Calculated properties

[GGA-PBEsol] Y2Ni2In (Immm): lowest optical phonon at the zone centre (negative if imaginary) = 103.5 cm⁻¹
[r²SCAN+rVV10] Ba6Bi2IBr3 (C2/m): energy of formation = -1.72 eV/atom
[r²SCAN] Ba2CuMoO6 (I4/mmm): volume = 13.3 Å³/atom
[r²SCAN] aluminum tungsten oxide (AlWO4) (C2/m), temperature: 300: lattice thermal conductivity in its best direction at 300 K by the Boltzmann equation in r2SCAN = 45.94 W/(m K), mean lattice thermal conductivity with one isotope of each element at 300 K by the Boltzmann equation in r2SCAN = 33.55 W/(m K), share of the heat-carrying phonons' scattering that is by four-phonon collisions at 300 K by the Boltzmann equation in r2SCAN = 2.4 %, free path beyond which half of the heat is carried at 300 K by the Boltzmann equation in r2SCAN = 73.4 nm, lattice thermal conductivity along a at 300 K by the Boltzmann equation in r2SCAN = 25.50 W/(m K), lattice thermal conductivity along b at 300 K by the Boltzmann equation in r2SCAN = 45.94 W/(m K)
[vdW-DF3-opt2] Er3Al5O12 garnet: energy of formation = -3.53 eV/atom
[HSE] In2Al3As2Sb3 (R3m), on the lattice of In2Ga3As2Sb3: calculated band gap = 0.26 eV
[r²SCAN+U+rVV10] Cr2AmF12 (P-1): site moments (Cr) = 1.51 μB, site moments (Am) = 4.63 μB
[r²SCAN] CeNi2As2 (P4/nmm): highest phonon frequency = 261 cm-1, mean phonon frequency = 155 cm-1, Debye temperature of the mean phonon frequency = 297 K, widest phonon gap = 0 cm-1, zero point energy = 28.8 meV/atom, isochoric specific heat at 298 K = 0.291 J/(g K)
[r²SCAN+SOC] Na8SnSi6O18 (R-3m), holes in the valence band (remark: The holes are so heavy that they may hop rather than move in bands, which the calculation assumes): Seebeck coefficient at 600 K (doping 1e+18 per cm³) = 859 μV/K, Seebeck coefficient at 600 K (doping 1e+19 per cm³) = 661 μV/K, Seebeck coefficient at 600 K (doping 1e+20 per cm³) = 462 μV/K, Seebeck coefficient at 600 K (doping 1e+21 per cm³) = 264 μV/K
[r²SCAN] gamma-TiCu (P4/nmm): mean interband ε2 from 800 to 2500 nm = 22
[r²SCAN+rVV10] lithium zinc molybdenum nitride (Li6Zn5Mo11N22) (P3m1): net moment = 0.00 μB/atom
[r²SCAN+rVV10] neodymium yttrium bromide (NdYBr3) (C2/m) (remark: 4f levels left out): energy above hull = 0.0 meV/atom, density = 5.09 g/cm³
[r²SCAN] BaAuSn2 (Cmcm): plasma frequency = 3.95 eV, rms Fermi velocity = 7.55 ×10⁵ m/s, resistivity times mean free path = 25.3 ×10⁻¹⁶ Ω m², lowest plasma frequency = 2.32 eV, highest plasma frequency = 5.06 eV, resistivity times mean free path along best axis = 16.1 ×10⁻¹⁶ Ω m²
[r²SCAN+rVV10] 6R-PbI2 (R-3m), at 300 K: median free path (heat carriers) = 14 nm, median speed (heat carriers) = 1.0 km/s, median lifetime (heat carriers) = 12 ps
[r²SCAN+U] CuSeO4 (copper selenate) (C2/c): Curie temperature = 13 K, mean field temperature = 17 K, Curie Weiss temperature = 17 K, magnon bandwidth = 15 meV, spin wave stiffness = 32 meV Å², exchange stiffness = 0.15 pJ/m
[HSE06+D3(BJ)] manganese niobium sulfide (MnNbS4) (P2/m): net moment = 0.63 μB/atom
[HSE] Li7N2At (R3m): calculated least direct gap = 2.44 eV, calculated band gap with spin-orbit coupling = 2.28 eV, calculated least direct gap with spin-orbit coupling = 2.28 eV
[r²SCAN] Ca6Pb2NH (Fm-3m): nearest neighbours (Ca–N) = 2.37 Å, nearest neighbours (Ca–H) = 2.57 Å, nearest neighbours (Ca–Pb) = 3.49 Å
[HSE] Li8Hf3TiN8 (P-1): calculated band gap with spin-orbit coupling = 2.65 eV
[r²SCAN] TiNbB4 (Immm): colour CIELAB (L*) = 77, colour CIELAB (a*) = 5, colour CIELAB (b*) = 5, colour CIELAB (C*) = 7
[r²SCAN+rVV10] AlB2-type MnB2 (P6/mmm): lattice constant a = 3.002 Å, lattice constant c = 3.008 Å; vs experimental value: a = 3.006, c = 3.038 Å (powder, 300 K, X-ray diffraction)
[r²SCAN] La3Ni4Sn2 (C2/m): plasma frequency = 2.48 eV, rms Fermi velocity = 3.05 ×10⁵ m/s, resistivity times mean free path = 26.8 ×10⁻¹⁶ Ω m², lowest plasma frequency = 1.85 eV, highest plasma frequency = 3.21 eV, resistivity times mean free path along best axis = 17.3 ×10⁻¹⁶ Ω m²
[r²SCAN+rVV10] CsPHS3 (Cm): energy above hull = 0.0 meV/atom, cohesive energy = 3.38 eV/atom, density = 2.90 g/cm³
[r²SCAN] intermetallic TaNi4Al3 (R-3m): energy of formation = -0.54 eV/atom